* Ga2SiTe [I-42d]: HSE06+D3 net magnetic moment μ 0.0 μB/atom
* RhLi3O4 [Cmmm], (010) plane strained biaxially by -1%: HSE06 net magnetic moment μ 0.0 μB/atom
* Mn2OsSi [Pmmm], +1.2% biaxial strain in the (100) plane: LDA (remark: doubtful) net magnetic moment μ 0.5 μB/atom
* Co6TiSi5 [Cmmm]: PBEsol net magnetic moment μ 0.1 μB/atom
* RhCeAs [Pnma]: RPBE net magnetic moment μ 0.0 μB/atom
* D03 Fe3Ga [Fm-3m]: PBEsol net magnetic moment μ 1.5 μB/atom
* MnAuAl [P4/mmm]: r2SCAN net magnetic moment μ 1.2 μB/atom
* LuFe2O4 [C2/m]: r2SCAN+U net magnetic moment μ 0.0 μB/atom [experiment: LuFe2O4 (charge-ordered layered rhombohedral-derived, R-3m): saturation moment per atom = 0.4143 μB (magnetisation)]
* TiZr2N4 [P21/c]: r2SCAN net magnetic moment μ 0.0 μB/atom
* Sc6As2S [C2/m]: r2SCAN net magnetic moment μ 0.0 μB/atom
* Ni4Co2U3 [P-1]: r2SCAN (remark: the magnetic order is undecided) net magnetic moment μ 0.5 μB/atom
* Cu2NaK2Br6 [C2/m]: r2SCAN+U+rVV10 net magnetic moment μ 0.0 μB/atom
* FeMnHf2 [Fm-3m]: r2SCAN net magnetic moment μ 0.9 μB/atom
* Fe2Sr3TeO9 [P-3c1]: r2SCAN+U net magnetic moment μ 0.0 μB/atom
* MgSb2O6 (magnesium antimonate) [P-31m]: r2SCAN+rVV10 net magnetic moment μ 0.0 μB/atom
* D022 vanadium trialuminide (100), slab thickness = 7.5 Å: LDA net magnetic moment μ 0.1 μB/atom